We ran r²SCAN on BiCuSr (P6₃/mmc, #194) and found that its net spin moment is 0.00 μB/atom. When As₂Li₂Si (I-42d, #122) is calculated with r2SCAN+rVV10, the mass per unit volume is 3.27 g/cm^3 and the atomisation energy per atom is 3.33 eV atom⁻¹. We ran GGA-PBEsol on fcc metallic silver (+1.5% biaxial strain in the (001) plane) (remark: doubtful: the k-mesh, or the interpolation on it, may be too coarse) and found that its strain energy is 0.115 meV per atom and its mean in-plane stress σ_∥ (positive = tensile) is 0.584 GPa. We ran GGA-PBE on BrMn₃O₄ (P4/nmm, #129) and found that its enthalpy of formation is -1.46 eV atom⁻¹. We ran r²SCAN on Li10Sc3TeBr17 (I4/mcm) and found that its mass per unit volume is 3.63 g/cm^3 and its atomisation energy per atom is 3.44 eV atom⁻¹. We ran r²SCAN on AlBaSi (P-6m2, #187) (on the lattice of BaAlGe) and found that its mean ρ_0 × λ over crystal directions is 22.97 10⁻¹⁶ Ω m², its basal-plane ρλ is 18.34 10⁻¹⁶ Ω m², its ρλ along the c-axis is 46.34 10⁻¹⁶ Ω m², its ν (Hill average) is 0.178, its longitudinal acoustic velocity (polycrystalline average) is 5.128 km/s and its transverse wave speed c_T in a polycrystalline solid is 3.211 km/s. When KZnAs (P63/mmc) (+1.5% uniaxial strain along [0001], other dimensions held) is calculated with GGA-PBEsol, the strain energy is 0.611 meV per atom and the uniaxial stress σ (positive in tension) is 0.610 GPa. When AgTi (P-3m1, #164) is calculated with LDA, the enthalpy of formation is 0.02 eV atom⁻¹. In experiments on AgTi (P4/nmm), the formation enthalpy is -3.199 kJ/mol (powder, direct synthesis calorimetry). We ran MS2 on MgZn2Se3 (I-4m2) and found that its hole effective mass m_h* harmonically averaged over directions is 0.366 m_e. We ran linear response in PBEsol on MoPtS (P4/nmm, #129) and found that its electron-phonon interaction constant λ is 0.35. When AsRhZr (Pnma, #62) is calculated with r²SCAN, the mass per unit volume is 9.02 g/cm^3, the atomisation energy per atom is 5.83 eV atom⁻¹ and the DOS at E_F is 0.07 per eV per atom. When AlBGaP₃ (P3m1, #156) is calculated with PBE+D3, the calculated VBM–CBM gap is 0.95 eV. When CoGa₃ (P4₂/mnm, #136) is calculated with r²SCAN, the mass per unit volume is 7.28 g/cm^3, the formation energy ΔE_cp relative to the most competing phases is -31 meV per atom, the atomisation energy per atom is 3.50 eV atom⁻¹ and the DOS at E_F is 0.20 per eV per atom. We ran r2SCAN+rVV10 on Ba3PtS5 (P63/mcm) and found that its calculated VBM–CBM gap is 0.12 eV. When Lu₂O₈SeZr (I-42m, #121) is calculated with HSE, the calculated VBM–CBM gap is 4.44 eV. When WRuRhAl (P4mm) is calculated with r²SCAN, the mass per unit volume is 12.34 g/cm^3, the mean nearest-neighbour (NN) spacing is 2.599 Å, the unit-cell parameter a is 2.866 Å, the c-axis length is 6.799 Å and the mean bond length between the W site and its 14 nearest neighbours is 2.858 Å.